Calculated properties

At the hybrid DFT (HSE06) level, AgRhCo₄Al₆ intermetallic [I4/mmm] shows a mean density of states in a window of roughly ±0.4 eV centred on E_F of 0.172 states/eV per atom and an ω_max(Γ) of the simulation cell of 420.9 cm-1.
At the r²SCAN+rVV10 with HSE06 band edges level, R-3m CaCN2(01-12) on R-3m Bi2Te2Se(0001) shows a band offset CBM(CaCN₂) − CBM(Bi₂Te₂Se) of 4.35 eV.
At the DFT (r2SCAN) level, the chromium cobalt phosphide CrCoP₂ [Pmc2₁] shows an enthalpy of formation of -0.51 eV/atom.
According to DFT (PBEsol), Mn-site Fe (FeMn) in a sheet of manganese nickel oxide Mn₂NiO₈ (substituted fraction x = 1/6) (remark: doubtful) has a ΔE_sub of 2.16 eV.
According to DFT (r2SCAN), the iron beryllium aluminum boride Fe₅Be₁₉Al₅B [R3m] has a largest atomic magnetic moment of 1.83 μ_B, a magnetization of 0.00 T, a magnitude of the spin polarisation P at the Fermi energy of 0.00 % and an energy of the lowest non-ferromagnetic order relative to the ferromagnetic state of -73 meV per magnetic atom.
According to r²SCAN+rVV10, Zn₂SeS [Pna2₁] has a magnetic moment of 0.00 Bohr magnetons per atom.
At the r²SCAN+rVV10 level, the rubidium copper chloride RbCuCl₃ [C2/c] shows a constant-volume specific heat (Cv, 298 K) of 0.465 J/(g K).
According to hybrid DFT (HSE06), the silver platinum oxide AgPt₃O₆ [Cmmm] has a calculated E_gap of 0.00 eV.
At the r²SCAN+rVV10 level, the barium indium iodide Ba₆InI₅ [C2/m] shows a calculated band-gap energy (incl. SOC) of 0.00 eV.
At the DFT (r2SCAN) level, Cu₂Ga₂SeS₃ [C2] (300 K) shows a phonon thermal conductivity (κ_ph) of 9.1 W/mK, an isotopically pure lattice thermal conductivity of 9.1 W/mK, a lattice thermal conductivity at a grain size of 100 nm of 3.5 W/mK, a lattice thermal diffusivity of 4.7 mm²/s, a heat capacity at constant volume (C_v) of 1.95 MJ/(m³ K) and a heat-capacity-weighted anharmonic linewidth-to-frequency ratio in percent of 2.5.
At the DFT (r2SCAN) level, Ag₂Ga₂GeO₆ [C2/m] shows an electron effective mass along a direction 5° from the reciprocal axis c* of 0.32 m_e, an electron effective mass along the b axis of 0.48 m_e and an electron effective mass at 5° from the a axis of 0.49 m_e.
According to r²SCAN+U, the (100) surface of WSi2O6 [C2/c] (ending in O over W, from the bulk band edges) has a surface EA of 3.72 eV.
At the DFT (r2SCAN) level, NdAuSb [P63/mmc] shows a lightness (L*) of 78, a CIE 1976 a* coordinate of -5, a b* coordinate in CIELAB colour space of 7 and a metric chroma C*_ab of 8.
At the DFT (r2SCAN) level, Tb₂GeB₂O₈ [Pbcn] shows a V/N of 10.5 A^3/atom. In the lab, it shows a volume of 10.60 Å³/atom (293 K, diffraction).
According to r²SCAN+rVV10, the (100) surface of CsGe2Cl5 [Pmn21] has a surface ionization potential of 6.34 eV.
According to DFT (r2SCAN), the yttrium silver neptunium oxide Y₂AgNpO₈ [C2/m] has an electron effective mass along the b axis of 41 m_e.
At the DFT (r2SCAN) level, Ca₂Mn₂P₂N [C2/m] shows an antiferromagnetic transition temperature of 780 K, a T_MF of 1540 K, a Curie–Weiss θ of -1280 K, a magnon band width of 246 meV, a speed of the fastest magnons of 83 km/s and a slowest spin-wave velocity v_sw of 31 km/s.
At the r²SCAN with spin–orbit coupling level, CaTeF₆ [C2/m] shows a band gap E_g including spin-orbit coupling (r2SCAN) of 4.51 eV.
At the DFT (r2SCAN) level, PdTi5S10 [P-1] shows a V/N of 18.8 A^3/atom.
At the DFT (r2SCAN) level, DyAl₃ intermetallic [R-3m] shows a √⟨u²⟩ per Cartesian component for Dy at 298 K of 0.068 angstrom and a √⟨u²⟩ per Cartesian component for Al at 298 K of 0.085 angstrom.
According to r²SCAN+rVV10, SrCa2GeI2 [C2/m] has a V/N of 34.9 A^3/atom.
According to DFT (r2SCAN), MgZrIrCo intermetallic [P4/nmm] (remark: doubtful) has an energy difference ΔE with respect to the F-43m ordered configuration of -13.64 meV atom⁻¹.
At the r²SCAN+rVV10 level, C₂H₈Ag₂ClN₅O₃S₂ [P-1] shows an Ag 4d PDOS per atom integrated over occupied states of 9.9, a silver 4d band centre (filled states only, valence band top at zero) of -2.62 eV, a C 2p PDOS per atom integrated over occupied states of 1.9, a carbon 2p band centre (filled states only, valence band top at zero) of -6.60 eV, an O 2p PDOS per atom integrated over occupied states of 4.5 and an oxygen 2p band centre (filled states only, valence band top at zero) of -4.20 eV.
At the DFT (r2SCAN) level, La₄FeZn₃ intermetallic [P4/mmm] shows a Zn 3d PDOS per atom integrated over occupied states of 9.9 and an occupied Zn 3d band centre relative to E_F of -7.21 eV.